Computed values

Q: What does DFT-r2SCAN give for tetragonal Ni4Cu4Ga [I4/mmm]?
A: The unscreened plasma frequency is 4.48 eV, the r.m.s. Fermi speed is 4.05 ×10⁵ m/s, the resistivity–mean free path product (ρλ) is 11.1 ×10⁻¹⁶ Ω m², the lowest plasma frequency ω_p is 3.98 eV, the maximum plasma energy ħω_p is 4.72 eV and the product of bulk resistivity and mean free path (ρ_0λ) along the optimal axis is 10.6 ×10⁻¹⁶ Ω m².

Q: What does DFT-r2SCAN give for MnFe [C2/m]?
A: The density of states at the Fermi level is 0.65 per eV per atom.

Q: What does DFT-r2SCAN give for Bi2GeO5 [Cm]?
A: The electron m* at 7° relative to the a axis is 0.42 mₑ, the m_e* (7° from c*) is 0.43 mₑ and the effective electron mass in the b direction is 1.1 mₑ.

As measured, SiO2 (amorphous) has an electron mass of 0.5 m_e (film, tunnelling effective mass, thermally grown thin oxide, Fowler-Nordheim tunnelling).
Task: estimate the DFT-r2SCAN result for SiO2 [C2/m].
Answer: m_e* 0.69 mₑ

Q: What does r2SCAN with HSE06 band edges give for a Na-on-Ta antisite defect in rhombohedral NaBa3TaO6 [R-3c]?
A: The zero-phonon line energy E_ZPL for capture of an electron by the defect with charge -3 is 2.78 eV, the E_rel (e⁻ capture at q = -3) is 0.69 eV, the mean phonon energy E_ph for capture of an electron by the -3 charge state is 42 meV, the lower bound to the Huang-Rhys S factor for electron capture at a centre in charge state -3 is 16.2, the classical barrier for electron capture by multiphonon emission at a center of charge -3 is 1.59 eV and the luminescence peak if a centre of charge -3 captures an electron radiatively is 2.09 eV.

Task: estimate the r2SCAN+rVV10 result for monoclinic Sr4Sb2Se(021) [Cc] (terminated at a different atomic plane) (remark: may be polar).
Answer: surface formation energy 0.83 J m⁻²

Q: What does DFT-r2SCAN give for CmCd3P3 [P63/mmc]?
A: The conduction-band effective mass parallel to the ab plane is 0.31 mₑ and the electron effective mass along the c axis is 46 mₑ.

Task: estimate the r2SCAN+rVV10 result for Pb2ZrTiO6(110) [perovskite (100)] covered by NbGa3(001).
Answer: shortest interfacial contact distance 2.10 Å and interface dipole (ID) 0.83 eV

Task: estimate the DFT-HSE06 result for orthorhombic metaarsenious acid [Pna21].
Answer: calculated band gap E_g 5.06 eV

Task: estimate the r2SCAN+U result for a neutral O vacancy in Ba2NiNbO6 [R-3m] (O-rich).
Answer: formation energy E_f -0.13 eV

Task: estimate the BLYP result for AlB2-type calcium disilicide (pressurized to 10 GPa).
Answer: density of states within about 0.2 eV of the Fermi energy 0.512 states/eV per atom and ⟨v_F⟩ 5.995 10⁵ m/s

Task: estimate the DFT-r2SCAN result for SrCaCu10 [Pmmm].
Answer: L* 83, colour parameter a* 0.00, yellowness (b*) 6 and chroma in the CIE L*a*b* colour space 6

Q: What does DFT-r2SCAN give for monoclinic K3WN3 [C2/m]?
A: The G is 14 GPa and the Young's modulus E is 38 GPa.

Task: estimate the DFT-r2SCAN result for rhombohedral Zn3Ga2Se6 [R3].
Answer: cell parameter a 6.867 Å, unit-cell parameter c 19.36 Å, density ρ 5.101 g/cc, mean nearest-neighbour (NN) spacing 2.408 Å, shortest Se–neighbor distance in the first coordination shell 2.372 Å and distance from Se to its farthest first-shell neighbor 2.516 Å

Experiment gives HgO (Pnma) a = 6.612, b = 5.52, c = 3.521 Å (on the paper's own axes).
Q: What does rev-vdW-DF2 give for montroydite (mercury monoxide) (remark: doubtful)?
A: The unit cell dimension b is 5.519 Å, the unit-cell parameter c is 3.591 Å and the mean nearest-neighbour (NN) spacing is 2.073 Å.

Q: What does r2SCAN+U give for layered lithium chromite(10-14) [R-3m]?
A: The surface formation energy is 1.26 J m⁻².

Task: estimate the DFT-r2SCAN result for cubic Sr6SnO8 [Fm-3m] (temp. 300 K).
Answer: frequency at 50% cumulative lattice thermal conductivity for 100 nm grains 78 cm^-1 and frequency at 90% cumulative lattice thermal conductivity for 100 nm grains 194 cm^-1

Q: What does DFT-r2SCAN give for orthorhombic MnInZrS3 [Cmcm]?
A: The ρ × λ (worst axis) is 440 ×10⁻¹⁶ Ω m².

Task: estimate the DFT-HSE06 result for monoclinic Cu2HfTe3 [P21/m].
Answer: calculated min. direct gap 0.52 eV, calculated E_g (with SOC) 0.43 eV and calculated min. direct gap (incl. SOC) 0.52 eV

Task: estimate the r2SCAN+U result for triclinic MnIn2GaO6 [P1].
Answer: C24 14.4 GPa, C25 -3.4 GPa, C26 5.0 GPa, C34 2.8 GPa, C35 -14.4 GPa and C36 2.6 GPa

Task: estimate the r2SCAN+U result for monoclinic Ca7CuV8O16 [C2/m].
Answer: B_0 153 GPa

Task: estimate the DFT-HSE06 result for cubic Ti3Zn2O(001) [P4132] (film thickness 5.1 Å).
Answer: vacuum work function 3.63 eV

Q: What does DFT-HSE06 give for monoclinic NaZnGaBr4 [P21/m]?
A: The calculated band gap E_g is 3.99 eV.

Task: estimate the DFT-HSE06 result for hexagonal dirubidium hexafluoromanganate [P63mc] (AFM, alternating (0001) planes).
Answer: calculated direct band gap 5.672 eV and highest spin moment of any atom 2.889 μB

Task: estimate the r2SCAN+rVV10 result for monoclinic C6H9Cl3O [P21/c].
Answer: energy above the convex hull 181 meV atom⁻¹, cohesive energy 4.17 eV per atom and density ρ 1.57 g/cc

Q: What does N12 give for rhombohedral Ti3Mo3RhCu [R3]?
A: The heat of formation is -0.16 eV per atom.

Q: What does r2SCAN+rVV10 give for melt-quenched amorphous Zr0.37La0.36Hf0.27OxNy (N/(N+O) = 0.1) (remark: a learned potential made the glass)?
A: The mean Born effective charge of hafnium is 4.72 e, the mean Born effective charge of lanthanum is 4.26 e, the mean Born effective charge of nitrogen is -3.23 e, the mean Born effective charge of oxygen is -2.61 e and the mean Born effective charge of zirconium is 4.89 e.

Task: estimate the DFT-HSE06 result for Ag2HgGeSe2Te2 [P1] (P1 order with 50% unlike pairs) (remark: doubtful: it includes the strain energy of another functional's geometry).
Answer: total energy with respect to the C2-ordered phase 61.64 meV atom⁻¹

Q: What does DFT-HSE06 give for a Cl atom occupying an O lattice site in orthorhombic Nb2O2(SO4)3 [Pna21] (4a position with (x, y, z) = (0.12, 0.65, 0.23)) (remark: further charges may be stable)?
A: The (+/0) thermodynamic transition level above the valence band edge is 3.23 eV and the (+/0) thermodynamic transition level below the conduction band edge is 1.52 eV.

Task: estimate the r2SCAN + spin-orbit coupling result for Ca3Ga5 [Cmcm] (remark: The undoped crystal's own electrons and holes change the coefficient by 10 μV/K or more up to 10²¹ per cm³ at 300 K, up to 10²¹ at 600 K and up to 10²¹ at 900 K, and the second set's often at heavier doping and lower temperature too. Those values hang on the overlap, and on giving electrons and holes the same relaxation time. r2SCAN can close a real gap. HSE06 gives these bands no gap).
Answer: intrinsic Seebeck coefficient at 300 K 5 μV K⁻¹, intrinsic Seebeck coefficient at 600 K 12 μV K⁻¹ and intrinsic Seebeck coefficient at 900 K 20 μV K⁻¹

Task: estimate the DFT-r2SCAN result for hexagonal SrAgAs [P63/mmc].
Answer: rms vibrational amplitude of strontium along a single axis at T = 298 K 0.103 Å, rms vibrational amplitude of silver along a single axis at T = 298 K 0.112 Å and rms vibrational amplitude of arsenic along a single axis at T = 298 K 0.102 Å

Task: estimate the DFT-r2SCAN result for tetragonal Ca2ScPd5Zn2 [P4/mbm].
Answer: magnitude of C_Q(Sc) 14.2 MHz, highest nuclear quadrupole resonance frequency of scandium 3.05 MHz, V_zz at the Zn nucleus -4.22 ×10²¹ V/m², (V_xx − V_yy)/V_zz at the Zn site 0.01, magnitude of C_Q(Zn) 12.4 MHz and highest nuclear quadrupole resonance frequency of zinc 3.73 MHz